Experimental results

Experiment gives Yb3Sb5O12 (I-43m, Z = 4, diffraction) a cell volume of 1340 Å³. Experiment gives NaFeSe2O8 (C2/m, 24 atoms per cell, diffraction) a cell volume of 320 Å³. Experiments find that Tl2Ba2Ca2Cu3O10 (I4/mmm, Z = 2, O10+delta) has a cell volume of 532 Å³. Experiments find that Ge (γ, tP12, P41212, 12 atoms per cell, metastable, decompressed from β-Ge) has a cell volume of 246 Å³. Experiment gives Na3P (Na3As type, P63/mmc, Z = 2) a cell volume of 190 Å³. Experiment gives MoC (α, cubic, Fm-3m, 8 atoms per cell) a cell volume of 78 Å³. Experiments find that K2MoH6C4O11 (P21, 48 atoms per cell, 296 K, diffraction) has a cell volume of 583 Å³. Experiment gives ErMg2 (P63/mmc, Z = 4, 4 K, neutron powder diffraction) a cell volume of 299 Å³. Experiment gives N (α, Pa-3, 8 atoms per cell, below -237.6 C) a cell volume of 181 Å³. Experiment gives ReH6CN3O4 (P-1, Z = 2, 100 K, diffraction) a cell volume of 309 Å³. Experiments find that C2NS2Cl3 (P212121, Z = 4, 193 K, diffraction) has a cell volume of 668 Å³. Experiment gives Na4Al3Si3O12Cl (sodalite, P-43n, 46 atoms per cell) a cell volume of 701 Å³.